Simulation summary

| formula | symmetry | system | lab value | method | result |
|---|---|---|---|---|---|
| Ba2O6SnTi | P4/mmm | -1% biaxial strain parallel to (110) | - | MACE-MPA-0 (machine-learned potential) | total energy per atom referenced to zero strain 2.487 meV atom⁻¹; half-trace of the in-plane stress tensor (compression negative) -2.944 GPa |
| diarsenic tritelluride (As2Te3) | C2/m | 2D sheet, thickness of 3 layers | bulk As2Te3 (monoclinic, C2/m): band gap 1.0 eV (0 K) | HSE06@PBE | calculated Eg^dir 0.868 eV |
| gamma titanium monoaluminide | - | P = 8 GPa | TiAl (phase not stated) at ambient pressure: resistivity 48.5 μΩ cm (fused sample) | DFT-PBEsol | lowest ω_opt(Γ) (< 0 if imaginary) 294.3 1/cm; ab-plane electron-phonon resistivity at 300 K 14.77 uOhm cm; 300 K lattice-scattering resistivity along c 27.31 uOhm cm; electron-phonon coupling constant λ 0.431; electron mean free path at 300 K 5.532 nm |
| AcNaSe2 | P6_3mc | - | - | r2SCAN+rVV10 | magnetization M 0.0 μB/atom |
| caesium tin chloride (CsSnCl3) | R3c | - | CsSnCl3 (cubic perovskite, Pm-3m): band gap 2.83 eV (powder, 300 K, UV-visible diffuse reflectance) | DFT-HSE06 | calculated Eg 3.4 eV |
| F6IrNaRb2 | Fm-3m | - | - | DFT-HSE06 | calculated minimum direct energy gap 4.58 eV |
| SnPbSSe | P3m1 | 1 + 1 superlattice | - | DFT-PBE | cell volume per atom 29 Å3/atom |
| As2HgK4 | R-3m | - | - | r2SCAN+rVV10 | frequency of the lowest-lying optic mode at the zone centre 37 1/cm; maximum zone-center phonon frequency with LO-TO splitting 251 1/cm |